DFT results

formula & space group & case & theory & volume [Å³/atom] & observed \\
\hline
monoclinic Cd$_{2}$Mn$_{3}$O$_{8}$ & C2/m & - & r2SCAN meta-GGA & 11.2 & volume = 11.22 Å³/atom (diffraction) \\
β-thallium tellurite & - & - & r²SCAN+rVV10 & 19.8 & Tl2TeO3 (Pban): volume = 20.07 Å³/atom (diffraction) \\
rhombohedral FePdO$_{2}$ & R-3m & - & r²SCAN+U & 11.7 & - \\
MgSiPoTe4 & I-4 & - & r²SCAN+rVV10 & 32.7 & - \\
tetragonal Sr$_{2}$H$_{2}$BrCl & P4mm & - & rev-vdW-DF2 & 20.7 & - \\
cubic ordered Mg$_{0.75}$Zn$_{0.25}$O & Pm-3m & - & PBEsol+D3(BJ) & 9.3 & - \\
orthorhombic W$_{2}$IrB$_{2}$ & Cmmm & - & r2SCAN meta-GGA & 11.3 & - \\
NaCl-type tin arsenide & - & under 4.5 GPa & WC & 22.1 & - \\
cristobalite-type boron phosphate & - & under biaxial strain of +0.5% in the (110) plane & PBEsol+D3 & 10.0 & unstrained BPO4 (I-4): volume = 10.38 Å³/atom (diffraction) \\
tetragonal Al$_{2}$GaN$_{3}$ & I4/mmm & - & r2SCAN meta-GGA & 8.6 & - \\
CaZrPt6 & P4/mmm & - & PET-OMat-S (machine-learned potential) & 16.9 & - \\
FeCrF6 & R-3 & - & GGA-PBE & 13.1 & - \\
rhombohedral Ni$_{3}$In$_{2}$S$_{2}$ & R-3m & - & r2SCAN meta-GGA & 16.1 & - \\
Cs2PdI6 & I4/mmm & - & r²SCAN+rVV10 & 40.2 & - \\
Tl2DyCuTe3 & R3m & - & r2SCAN meta-GGA & 31.9 & - \\
hexagonal ordered Cs$_{0.5}$Rb$_{0.5}$Se & P-62m & - & r²SCAN+rVV10 & 41.1 & - \\
trigonal Ca$_{5}$Sb$_{2}$Te$_{3}$Cl$_{10}$ & P-3m1 & - & r²SCAN+rVV10 & 28.9 & - \\
hexagonal ThRhSn & P-62m & - & r2SCAN meta-GGA & 22.6 & - \\
MgCl2 & P42/mnm & - & r2SCAN meta-GGA & 21.9 & MgCl2 (P-3m1): volume = 22.68 Å³/atom (diffraction) \\
hexagonal BaTlSn$_{4}$ & P6/mmm & - & r²SCAN+rVV10 & 30.2 & - \\
SnI2 & Cmcm & - & optB86b-vdW & 41.2 & - \\
BaSn3 & P63/mmc & - & GGA-PBE & 32.4 & volume = 30.93 Å³/atom (120 K, diffraction) \\
MoRu2Al & Fm-3m & - & DFT-LDA & 13.6 & - \\
rhombohedral PbZnS$_{2}$ & R3m & - & MACE-MPA-0 (machine-learned potential) & 26.7 & - \\